Computed values

With r2SCAN+rVV10, we obtain for C₁₁H₁₂N₂O₃S (P1̄) a cell volume per atom of 9 Å3/atom. Calculations on Cs₂La₂SSe₃ (P3m1) with vdW-DF-cx yield a cell volume per atom of 34 Å3/atom. Calculations on AuTa₄ (I4/m) (-1% biaxial strain in the (110) plane) with r2SCAN yield a cell volume per atom of 18 Å3/atom. Calculations on AlLaSn (I4₁md) with r2SCAN yield a cell volume per atom of 27 Å3/atom. With r2SCAN+rVV10, we obtain for platinum(IV) oxide (PtO₂) (R3̄m) a cell volume per atom of 12 Å3/atom. With r2SCAN, we obtain for Cr₂KO₈Pd (P3̄) a cell volume per atom of 14 Å3/atom. Calculations on K2Nb2O5 (P4/mmm) with r2SCAN yield a cell volume per atom of 14 Å3/atom. With PBEsol, we obtain for NP₃Pt₂ (P2₁) a cell volume per atom of 14 Å3/atom. With AM05, we obtain for AlAs₃In₃Sb (Pmm2) (at 2 GPa) a cell volume per atom of 27 Å3/atom. With r2SCAN, we obtain for CdMgO₂ (Pna2₁) a cell volume per atom of 14 Å3/atom. With r2SCAN, we obtain for Th3InC2 (P63/mmc) a cell volume per atom of 24 Å3/atom. With r2SCAN, we obtain for LaMg₄Pd (Pmma) a cell volume per atom of 24 Å3/atom. Calculations on TaTi₈ (I4/mmm) with PBEsol yield a cell volume per atom of 17 Å3/atom. With r2SCAN, we obtain for PdGa2 (Cmce) a cell volume per atom of 17 Å3/atom. With rVV10, we obtain for HfSe (P4/nmm) a cell volume per atom of 21 Å3/atom. With r2SCAN, we obtain for CaGaIn₂Sn (Cmcm) a cell volume per atom of 25 Å3/atom. With r2SCAN+rVV10, we obtain for H₃Nb₄S₆Se₂ (P6̄m2) a cell volume per atom of 17 Å3/atom. Calculations on IrNb₆W (Amm2) with r2SCAN yield a cell volume per atom of 17 Å3/atom. With r2SCANh, we obtain for Ca₇O₄₈Ta₁₆Te (I4/mmm) a cell volume per atom of 13 Å3/atom. Calculations on HfHgO₃ (P2₁/m) with HSE06 yield a cell volume per atom of 16 Å3/atom. Calculations on MgO₆Ru₂ (P4₂/mnm) with r2SCAN yield a cell volume per atom of 11 Å3/atom. With r2SCAN+rVV10, we obtain for Cu₂Rb₂Se₄Th (C2/m) a cell volume per atom of 27 Å3/atom. With r2SCAN, we obtain for Co₆LaSi₆ (P6/mmm) a cell volume per atom of 13 Å3/atom. With WC, we obtain for Al₅AuMoNb (Pmm2) a cell volume per atom of 16 Å3/atom. With r2SCAN, we obtain for BaCaPt2Sn4 (Amm2) a cell volume per atom of 26 Å3/atom. Calculations on Mg₂Pd₃Sb (P3̄m1) (-1.2% biaxial strain in the (0001) plane) with vdW-DF yield a cell volume per atom of 18 Å3/atom. Calculations on CuGaSeTe (Cc) with r2SCAN+rVV10 yield a cell volume per atom of 24 Å3/atom. Calculations on NbV5W6 (Immm) with r2SCAN yield a cell volume per atom of 15 Å3/atom. Experiment gives EuMg5 (P63/mmc) a volume of 28.07 Å³/atom (diffraction). With r2SCAN, we obtain for EuMg₅ (P6/mmm) a cell volume per atom of 27 Å3/atom. With r2SCAN+rVV10, we obtain for C₁₃H₁₁NS₂ (P1̄) a cell volume per atom of 10 Å3/atom. Calculations on YOsH5 (Cmcm) with r2SCAN yield a cell volume per atom of 9 Å3/atom. Calculations on filled skutterudite CeFe4P12 (Im-3) with MS2 yield a cell volume per atom of 14 Å3/atom.